Q: What does r2SCAN+rVV10 give for C15H16N2OS [P2_1, #4]?
A: The effective hole mass parallel to b is 17 m0, the mh* (6° from c) is 19 m0 and the m* of holes at 6° from the normal to (100) is 48 m0.

Task: estimate the HSE result for the H_i defect in beta-AlF3.
Answer: (+1/0) donor level above the valence band 7.00 eV, (+1/0) donor level below the conduction band 3.25 eV, (0/-1) acceptor level above the valence band 7.44 eV and (0/-1) acceptor level below the conduction band 2.82 eV

Task: estimate the r2SCAN+rVV10 result for R-3m KLaO2(10-14) on P21 HfZrO4(001) [ferroelectric hafnia (100)].
Answer: ideal work of separation 1.42 J m⁻², shortest nearest-neighbour distance across the interface 2.10 Å and dipole potential step across the interface -3.33 eV

Task: estimate the r²SCAN result for SrRh6Si3As [P-6m2, #187].
Answer: resistivity–mean free path product along the worst axis 20.3 ×10⁻¹⁶ Ω m²

Q: What does r2SCAN+U give for LaMoF6 [C2/m, #12]?
A: The magnetization is 0.31 T.

In the lab, BaCu2Se2 (Pnma) shows a band gap of 1.8 eV (powder, 295 K, diffuse reflectance) and a band gap of 1.63 eV (diffuse reflectance).
Q: What does HSE give for alpha-BaCu2Se2?
A: The calculated minimum direct band gap is 1.69 eV and the calculated Eg (with SOC) is 1.68 eV.

Q: What does r2SCAN+rVV10 give for Ba2AgZrSe5 [Cmc2_1, #36]?
A: The 4d-projected local density of states at the Fermi level per eV per silver atom is 0.43, the 5d-projected local density of states at the Fermi level per eV per barium atom is 0.052, the 4d-projected local density of states at the Fermi level per eV per zirconium atom is 0.12 and the 4p-projected local density of states at the Fermi level per eV per selenium atom is 0.53.

Q: What does r²SCAN give for Fr2SrF4 [I4/mmm, #139]?
A: The ab-plane effective electron mass is 0.40 m0 and the me*[001] is 0.46 m0.

Q: What does HSE give for C34H28CaN2O8P2 [C2, #5]?
A: The calculated band gap is 3.66 eV.

Task: estimate the r²SCAN result for CoPd5 [P-62m] (spins parallel).
Answer: calculated band gap 0.00 eV

Task: estimate the r²SCAN result for the Vac_Pt^× defect in D0c Pt3Al (Wyckoff position 8h (0.21, 0.71, 0), in the Pt-rich limit).
Answer: formation energy before relaxation 1.81 eV and ΔM_tot 0.0 Bohr magnetons

Q: What does r²SCAN give for Zr(AsO4)F [C2/m, #12]?
A: The Bader volume averaged over Zr sites is 9.6 Å3, the Bader volume averaged over As sites is 7.7 Å3, the Bader volume averaged over O sites is 14.5 Å3 and the Bader volume averaged over F sites is 13.7 Å3.

Task: estimate the r2SCAN+rVV10 result for C30H24Mo4N6Ni2O14 [P-1, #2].
Answer: Bader volume averaged over N sites 12.3 Å3, Bader volume averaged over H sites 5.8 Å3, Bader volume averaged over Ni sites 8.6 Å3, Bader volume averaged over Mo sites 10.8 Å3, Bader volume averaged over C sites 10.5 Å3 and Bader volume averaged over O sites 16.5 Å3

Task: estimate the r²SCAN result for Y2MgF8 [C2/m].
Answer: electron effective mass me* at 2° from c 0.66 m0, electron eff. mass (2° off the (100) normal) 0.80 m0 and electron mass parallel to the b-axis 1.2 m0

Task: estimate the r²SCAN result for CeRhSe3 [Pnma, #62].
Answer: n-type DOS effective mass 2.8 m0, CB effective density of states at 300 K 1.2e+20 cm⁻³, energy offset of the next same-spin conduction band 0.00 eV, mh* 0.75 m0, hole DOS mass mdh 0.82 m0 and effective valence band density of states (300 K) 1.8e+19 cm⁻³

Q: What does r2SCAN+rVV10 give for Rb2CuGeCl5 [Cmc2_1, #36]?
A: The shortest Cu–Cl bond length is 2.23 Å, the shortest Ge–Cl bond length is 2.38 Å and the shortest Rb–Cl bond length is 3.16 Å.